Q: What does DFT-r2SCAN give for amorphous Sn₀.₇₁Hf₀.₂₉O₂ (remark: a learned potential made the glass)?
A: The total dielectric constant (electronic + ionic) is 16.045.

Q: What does r2SCAN + SOC give for cubic Mn₂NbAl (space group Fm3̄m)?
A: The spin magnetisation is 1.02 T.

Q: What does DFT-PBEsol give for monoclinic Mg₃CdZnSeTe₄ (space group Cm)?
A: The Debye characteristic temperature from elastic data is 188.5 K.

Task: estimate the DFT-r2SCAN result for tetragonal AmNi₂GeP (space group I4mm).
Answer: band center ε_4s − EF of occupied Ge states -9.20 eV, 4p orbital population per Ge atom (occupied states) 2.8, band center ε_4p − EF of occupied Ge states -3.58 eV, 3p orbital population per P atom (occupied states) 3.6 and band center ε_3p − EF of occupied P states -4.52 eV

Task: estimate the r2SCAN with HSE06 band edges result for a substitutional Li impurity at the Mg site in orthorhombic Mg₃WN₄ (space group Pmn2₁) (site 2a at 0 0.16 0, in the growth that favours it most) (remark: further charges may be stable).
Answer: formation energy (EF = Eg/2) 0.97 eV

Q: What does DFT-r2SCAN give for tetragonal HfTi₃Ta₄Ge₄ (space group I4mm)?
A: The mass density is 10.65 g/cm³, the mean NN distance is 2.659 angstrom, the lattice parameter a is 5.357 angstrom, the lattice parameter c is 14.52 angstrom, the average nearest-neighbor distance around Hf (CN = 5) is 2.733 angstrom and the average nearest-neighbor distance around Ti (CN = 5) is 2.726 angstrom.

Task: estimate the r2SCAN + SOC result for hexagonal V₂CSb (space group P6₃/mmc).
Answer: vanadium orbital moment m_orb for S ∥ c -0.009 μB and orbital moment per V atom (M ∥ a) -0.008 μB

Q: What does DFT-r2SCAN give for SrMgIn11 (space group C2/m)?
A: The average volume per atom is 27.2 Å^3/atom.

Task: estimate the DFT-HSE06 result for cubic MnGe₄ (space group Im3̄m) (remark: doubtful).
Answer: average volume per atom 19.3 Å^3/atom

Task: estimate the DFT-HSE06 result for orthorhombic Ca₂ZnAs₂ (space group Cmc2₁).
Answer: magnetization M 0.00 Bohr magnetons per atom

Q: What does DFT-r2SCAN give for trigonal Sc₂WO₆ (space group P321)?
A: The powder SHG coefficient is 0.82 pm/V, the d_max for E(2ω) ∥ E(ω) is 1.19 pm/V and the Miller coefficient is 0.014 pm/V.

Task: estimate the DFT-r2SCAN result for Yb4As3 (space group I-43d).
Answer: average volume per atom 23.9 Å^3/atom
Experimentally, Yb4As3 (R3c) has a volume of 24.48 Å³/atom (diffraction).